Calculated properties

- Pb₄STe₃ (No. 12), (100) surface plane, 14.5-Å-thick slab: LDA calculated Eg^dir 0.979 eV
- Ba₄N₂BrI (No. 166): PBEsol calculated Eg^dir 0.950 eV
- C₁₈H₁₂Br₄ (No. 2), at 2 gigapascals: r2SCAN+D3(BJ) calculated Eg^dir 1.249 eV
- AlSn₂TaO₆ (No. 225), using the ScSn₂TaO₆ cell parameters: r2SCAN calculated Eg^dir 2.346 eV
- Mg₂Cd₃HgSe₆ (No. 156): TPSS calculated Eg^dir 0.641 eV
- As₄Se₂S₃ (No. 15), uniaxially strained by -3.6% along [100]: revPBE0 calculated Eg^dir 2.107 eV, median optical transition energy 5.491 eV
- MgAg₂SiS₄ (No. 121): MS2 calculated Eg^dir 1.955 eV
- BiSe₂ (No. 12): r2SCAN+D3(BJ) calculated Eg^dir 1.014 eV
- C₄H₅IN₂O (No. 2): HISS+SOC calculated Eg^dir 5.458 eV
- Sr₃In₂O₆ (No. 139), (001)-plane biaxial strain: +1.5%: LAK calculated Eg^dir 2.141 eV
- ScTlGeBr6 (P312), (11-20) surface, 10.5 Å film: HSE06 calculated Eg^dir 3.783 eV
- SrBi₂O₆ (No. 162), at 12 gigapascals: HSE06 calculated Eg^dir 3.186 eV
- Mg₂Cd₃S₅ (No. 160), at 1 gigapascals: LDA calculated Eg^dir 1.762 eV
- Mo₃WSSe₇ (No. 6): r2SCAN+rVV10 calculated Eg^dir 1.249 eV
- La₂NiZnO₆ (No. 148), (112̄0) surface plane, 5.5-Å-thick slab: HSE06 calculated Eg^dir 1.594 eV
- MgC2 (P42/mnm): DD-PBE0 calculated Eg^dir 4.570 eV
- NaLa2TaO6 (P21/c), +2.25% shear strain between [010] and [100]: HSE06 calculated Eg^dir 5.904 eV, strain energy Es 1.208 meV atom⁻¹, σ_shear 1.235 GPa
- Hf₂Sn₂PtS₁₀ (No. 164): TM calculated Eg^dir 1.472 eV
- Bi₄Sc₄Se₈TeS₃ (No. 6): r2SCAN0 calculated Eg^dir 2.138 eV
- tetragonal SrHfO₃ (No. 140), (100)-plane biaxial strain: +4.5%: PBEsol calculated Eg^dir 3.433 eV; vs observed: SrHfO3 (Pnma): band gap = 6.1 eV (film, spectroscopic ellipsometry)
- MgSiO3 post-perovskite (Cmcm): HSE06 calculated Eg^dir 7.099 eV; vs observed: MgSiO3 (enstatite, Pbca): band gap = 8.8 eV (300 K, normal-incidence specular reflectance)
- LiSn₂I₅ (No. 5), [100] axis strained by +2%, remaining dimensions unchanged: HSE06 calculated Eg^dir 1.975 eV
- Sb2S2Te (R-3m), +1.5% biaxial strain in the (0001) plane, other dimensions held: HSE06+D3(BJ) calculated Eg^dir 1.275 eV
- Na3TeF (Pm-3m): r2SCAN+D4 calculated Eg^dir 3.376 eV